Calculated properties

GaY<sub>5</sub> (P4/mmm) by vdW-DF3-opt1 -> heat of formation -0.2 eV/atom
RuSr<sub>2</sub>BO<sub>6</sub> (Fm-3m) by DFT (r2SCAN) (remark: not the ground state) -> heat of formation -1.9 eV/atom
Sn<sub>2</sub>Al<sub>2</sub>Sr (P-3m1) by DFT (r2SCAN) -> heat of formation -0.3 eV/atom
Al<sub>4</sub>N<sub>3</sub>As (R-3m) by DFT (r2SCAN) -> heat of formation -0.8 eV/atom
TlSn2MoF8 (P-1) by r2SCAN+U -> heat of formation -2.5 eV/atom
HfTaC<sub>2</sub> (R3m) by BEEF-vdW (remark: doubtful: it includes the strain energy of another functional's geometry) -> heat of formation -0.6 eV/atom
Al<sub>4</sub>Pd<sub>5</sub>Sc (P4/mmm) by r2SCAN+rVV10 -> heat of formation -0.9 eV/atom
MgRuAl11 (C2/m) by DFT (r2SCAN) -> heat of formation -0.1 eV/atom
C16H14N6O (P-1) by r2SCAN+rVV10 -> heat of formation 0.0 eV/atom
Ca3UNp2N6 (C2/m) by DFT (r2SCAN) -> heat of formation -1.5 eV/atom
Bi<sub>2</sub>CaO<sub>4</sub> (C2/c) by DFT (r2SCAN) -> heat of formation -1.9 eV/atom
Zr3TiCu2 (P4mm) by DFT (r2SCAN) -> heat of formation -0.1 eV/atom
Fe<sub>4</sub>YSi<sub>6</sub> (I-42m) by DFT (r2SCAN) -> heat of formation -0.3 eV/atom
TaCr<sub>3</sub>Cu<sub>2</sub>S<sub>8</sub> (R-3m) by DFT (LDA) (remark: not the ground state; doubtful: it includes the strain energy of another functional's geometry) -> heat of formation -0.7 eV/atom
WMoTa<sub>2</sub>C<sub>3</sub> (R3m) by OFR2 (remark: doubtful: it includes the strain energy of another functional's geometry) -> heat of formation -0.3 eV/atom
Ca<sub>6</sub>Se<sub>3</sub>TeS<sub>2</sub> (C2/m) by PET-OMAD-S (machine-learned potential) -> heat of formation -2.0 eV/atom
Li2UV2Se6 (C2/m) by DFT (r2SCAN) -> heat of formation -1.3 eV/atom
C15 Ir<sub>2</sub>Gd by BLYP -> heat of formation -0.9 eV/atom; vs measured: formation enthalpy -210 kJ/mol (powder, direct synthesis calorimetry)
cubic perovskite rubidium cobalt fluoride by r2SCAN+D4 -> heat of formation -2.6 eV/atom
OsNdSi<sub>3</sub> (I4mm) by DFT (r2SCAN) -> heat of formation -0.6 eV/atom
AuO (P21/c) by DFT (r2SCAN) -> heat of formation -0.1 eV/atom
Mg<sub>4</sub>TeS<sub>3</sub> (P-43m) by vdW-DF3-opt2 -> heat of formation -1.4 eV/atom
RhZr<sub>4</sub>Sc (C2/m) by DFT (r2SCAN) -> heat of formation -0.3 eV/atom
Gd2CN2O2 (P-3m1) by MACE-MPA-0 (machine-learned potential) -> heat of formation -2.3 eV/atom
NiY<sub>2</sub>Si (Amm2) by hybrid DFT (HSE06) -> heat of formation -0.7 eV/atom
Ti6BiSb (Amm2) by DFT (r2SCAN) -> heat of formation -0.3 eV/atom
Heusler Pd2HfAl (Fm-3m) by r2SCAN+D3 -> heat of formation -0.8 eV/atom
PtBa<sub>35</sub>O<sub>36</sub> (Amm2) by DFT (r2SCAN) -> heat of formation -2.7 eV/atom
MAX-phase GaTi<sub>2</sub>N by SCAN -> heat of formation -1.3 eV/atom
Ge3AsTe6 (P21/m) by r2SCAN+D4 -> heat of formation 0.0 eV/atom
TiCu<sub>3</sub>NaS<sub>4</sub> (P-43m) by DFT (r2SCAN) -> heat of formation -0.9 eV/atom
Ba2ZnAl2 (Immm) by DFT (r2SCAN) -> heat of formation -0.2 eV/atom